{"compound": "CaYCuSe2S", "space_group": "Cmcm", "method": "DFT (r2SCAN)", "ε_∞": 7.01, "ε_ionic": 9.79, "RI": 2.65, "double refraction": 0.124, "electronic zero-frequency reflectivity R(0)": 0.204, "electronic polarisability [Å³ per formula unit]": 21.1}
{"compound": "tricobalt tetraoxide", "space_group": "Fd-3m", "method": "vdW-DF3-opt2", "remark": "without LO-TO splitting", "highest Γ-point phonon frequency [cm⁻¹]": 631, "observed": "highest zone-centre phonon = 688 cm⁻¹ (cubic spinel, powder, Raman spectroscopy)"}
{"compound": "V6CoGe", "space_group": "Pm-3", "method": "DFT (r2SCAN)", "G [GPa]": 95.9, "Young's modulus [GPa]": 248, "Poisson ratio": 0.29, "D_calc [g/cm³]": 7.07, "bulk modulus (K) [GPa]": 197, "universal anisotropy index A^U": 0.07}
{"compound": "Nb3VS6 (0001)", "space_group": "P6322", "system": "outermost layer half a plane of V, subsurface 3 S", "method": "DFT (r2SCAN)", "atom-projected moment m of the V atoms closest to the surface [μ_B]": 2.26}
{"compound": "C14H10MnN6O4", "space_group": "Cc", "method": "r2SCAN + SOC", "magnetic anisotropy energy density [MJ/m³]": 0.0030, "magneto-crystalline anisotropy energy E_MCA [meV per magnetic atom]": 0.0075}
{"compound": "CuCd(SeO3)2", "space_group": "P21/c", "method": "hybrid DFT (HSE06)", "computed band-gap energy [eV]": 4.0}
{"compound": "Ba2MgAu4In3", "space_group": "P-4m2", "method": "DFT (r2SCAN)", "optical dielectric constant (real part, 633 nm)": -8.8, "imaginary part of the dielectric function at 633 nm": 18}
{"compound": "Ni3GeS4", "space_group": "Pmm2", "method": "DFT (r2SCAN)", "average volume per atom [Å3/atom]": 17}
{"compound": "copper silver sulfide", "space_group": "Cmcm", "method": "r2SCAN+rVV10", "average volume per atom [Å3/atom]": 18, "observed": "volume = 18.00 Å³/atom (diffraction)"}
{"compound": "CaPt3P", "space_group": "I4mm", "method": "DFT (r2SCAN)", "wavelength of the dip in reflectivity [nm]": 500, "reflectance R(λ_dip) [%]": 44}
{"compound": "KSr5Ti4TaVN12", "space_group": "P4mm", "system": "double counting: fixed, bands: r2scan, kelvin: 600", "method": "r2SCAN+DMFT at 600 K with a fixed double counting", "magnetic-ion character at the poorer band edge in DMFT, set to 0 if gapless or if a wide band determines the gap [%]": 0.00}
{"compound": "CsAg5Cl8", "space_group": "P-1", "method": "r2SCAN+rVV10 shifted to the HSE06 gap", "refractive index n at 54° from [010] (λ = 589 nm)": 0.81, "n (λ = 589 nm, E at 40° to c)": 1.36, "refractive index for 589 nm light polarised at an angle of 34° to the a-axis": 1.92}
{"compound": "Co4Ga3Ge", "space_group": "R3", "method": "DFT (r2SCAN)", "magnetization [T]": 0.38, "Fermi-level spin polarization [%]": -72}
{"compound": "CuSiF6", "space_group": "P-1", "method": "DFT (r2SCAN)", "hole effective mass at 19° from the c* axis [mₑ]": 27}
{"compound": "AgGa8Al2", "space_group": "P4/mmm", "method": "DFT (r2SCAN)", "D_calc [g/cm³]": 6.11}
{"compound": "SrNi2IrGa4", "space_group": "R-3m", "system": "193Ir Mössbauer spectrum", "method": "DFT (r2SCAN)", "chemical isomer shift of Ir relative to iridium metal [mm/s]": -0.53}
{"compound": "yttrium hypocarbide electride", "space_group": "R-3m", "system": "dilute Fe solute", "method": "r2SCAN+rVV10", "remark": "it replaces Y", "E_sol at the solubility limit [eV]": 1.83, "relaxation volume ΔV_rel [Å³ per solute atom]": -12.0, "solute magnetic moment [μ_B]": -3.0}
{"compound": "Ti2Mo2C3", "space_group": "R-3m", "method": "DFT (r2SCAN)", "bulk modulus B [GPa]": 276}
{"compound": "Ca3Ta2O8", "space_group": "I41/a", "method": "DFT (r2SCAN)", "one-dimensional rms displacement of Ca atoms at 298 K [Å]": 0.084, "one-dimensional rms displacement of Ta atoms at 298 K [Å]": 0.060, "one-dimensional rms displacement of O atoms at 298 K [Å]": 0.086}
{"compound": "Na2PbMnBr6", "space_group": "R3", "method": "hybrid DFT (HSE06)", "computed band-gap energy [eV]": 4.2}
{"compound": "C2/m NbAs2(20-1) on P63/mmc InGaO3(10-12)", "method": "r2SCAN+rVV10", "remark": "this method failed a lab check: work of separation", "work of separation per unit area [J/m2]": 1.94}
{"compound": "Ta2Ni", "space_group": "Fmmm", "method": "DFT (r2SCAN)", "formation energy per atom [eV/atom]": -0.1}
{"compound": "Zr5AlSn3", "space_group": "P63/mcm", "system": "silicon at the aluminum position, 1/4 substitution", "method": "DFT (LDA)", "remark": "doubtful: it includes the strain energy of another functional's geometry", "energy of substitution [eV]": -1.2}
{"compound": "BaSm2CoO5", "space_group": "Immm", "method": "r2SCAN+U", "valence-band separation E_v1 − E_v2 within the VBM spin channel [eV]": 0.21}
{"compound": "Dy3CuGeSe7", "space_group": "P63", "system": "vacant germanium site", "method": "hybrid DFT (HSE06)", "remark": "4f levels left out", "trap level E_t − E_v (-2/-4) [eV]": 1.48, "trap depth E_c − E_t (-2/-4) [eV]": 0.56}
{"compound": "Zn2SiO4", "space_group": "I-42d", "system": "temperature: 300", "method": "Boltzmann equation in PET-MAD, on a structure that the potential relaxed and DFT didn't", "mean lattice thermal conductivity κ_L at 300 K (BTE, machine learning potential) [W/m·K]": 10.97, "highest principal lattice thermal conductivity at 300 K from the Peierls–Boltzmann equation with a machine-learned force field [W/m·K]": 11.43, "lattice thermal conductivity along the least conductive direction at 300 K (BTE, machine-learned potential) [W/m·K]": 10.74, "κ_L anisotropy (max/min) at 300 K from the phonon BTE with an ML potential": 1.06, "Tr(κ_L)/3 of the isotope-pure crystal at 300 K from the phonon Boltzmann equation with an ML interatomic potential [W/m·K]": 11.27, "mean relative phonon linewidth at 300 K (BTE, machine-learning potential) [%]": 1.24}
{"compound": "Fr2EuP2O7", "space_group": "C2/c", "method": "DFT (r2SCAN)", "formation energy relative to the convex hull [meV atom⁻¹]": 0.0, "D_calc [g/cm³]": 5.98, "E_form (SOC) [eV/atom]": -2.650}
{"compound": "Fe2BiO", "space_group": "I41/amd", "method": "CHGNet 0.3.0 (machine-learned potential)", "bulk modulus B [GPa]": 119}
{"compound": "CaCuN", "space_group": "P42/mmc", "method": "r2SCAN+rVV10", "G [GPa]": 54, "Young's modulus [GPa]": 139}
{"compound": "CdGa4Sb4S", "space_group": "R3m", "system": "holes", "method": "r2SCAN + SOC", "remark": "The undoped crystal's own electrons and holes change the coefficient by 10 μV/K or more up to 10¹⁸ per cm³ at 600 K and up to 10¹⁹ at 900 K, and the second set's often at heavier doping and lower temperature too. Those values, of which some even have their sign reversed, hang on the gap, and on giving electrons and holes the same relaxation time. r2SCAN usually makes a gap too narrow. HSE06 gives these bands a gap of 0.55 eV", "Seebeck coefficient S at T = 900 K and doping concentration 1e+18 cm⁻³ [μV K⁻¹]": -40, "Seebeck coefficient S at T = 900 K and doping concentration 1e+19 cm⁻³ [μV K⁻¹]": 203, "Seebeck coefficient S at T = 900 K and doping concentration 1e+20 cm⁻³ [μV K⁻¹]": 135}
{"compound": "BeZr6Cl12", "space_group": "R-3", "method": "hybrid DFT (HSE06)", "computed smallest direct band-gap energy E_g,dir [eV]": 1.66}
{"compound": "TiAsO4", "space_group": "Cm", "method": "r2SCAN+U shifted to the HSE06 gap", "n_∞": 2.08, "ε_∞": 4.31, "RI at 589 nm": 2.15, "birefringence in the long-wavelength limit": 0.238, "double refraction for 589 nm light": 0.278, "Abbe's number": 19}